Computed values

Ca$_{2}$GeSe$_{4}$ (No. 65) by GGA-PBEsol → bulk modulus K 39 GPa
PuFeAl$_{4}$ (No. 51) by r2SCAN meta-GGA → bulk modulus K 89 GPa
Ba4As2O (Cmce) by r²SCAN+rVV10 → bulk modulus K 43 GPa
cubic germanium selenide by r²SCAN+rVV10 → bulk modulus K 65 GPa [experiment: GeSe (Pnma): bulk modulus = 37.9 GPa]
CrAu3 (I4/mmm) by r2SCAN meta-GGA → bulk modulus K 142 GPa
Mn$_{4}$SiO$_{7}$ (No. 173) by r²SCAN+U → bulk modulus K 129 GPa
Ba$_{2}$W$_{3}$O$_{10}$ (No. 12) by r²SCAN+rVV10 → bulk modulus K 137 GPa
MnB$_{2}$ (manganese diboride) (No. 191), in the NbB$_{2}$ lattice by r2SCAN meta-GGA → bulk modulus K 63 GPa [experiment: unstrained MnB2 (P6/mmm): bulk modulus = 169.9 GPa (powder, X-ray diffraction in a diamond anvil cell)]
InB$_{3}$N$_{4}$ (No. 215) by GFN1-xTB (tight binding) → bulk modulus K 249 GPa
PdAu$_{4}$Al (No. 38) by r2SCAN meta-GGA → bulk modulus K 156 GPa
HfSnPtTe$_{6}$ (No. 8) by MACE-MPA-0 (machine-learned potential) → bulk modulus K 14 GPa
CdBeS2 (Pna21) by r²SCAN+rVV10 → bulk modulus K 79 GPa
SrIn$_{2}$Se$_{2}$S$_{2}$ (No. 22) by r²SCAN+rVV10 → bulk modulus K 35 GPa
LiZnPtSn (No. 216) by PET-OMAD-S (machine-learned potential) → bulk modulus K 106 GPa
La$_{2}$FeN$_{2}$ (No. 139) by r2SCAN meta-GGA → bulk modulus K 113 GPa
K3P6N11 (P4132) by r2SCAN meta-GGA → bulk modulus K 64 GPa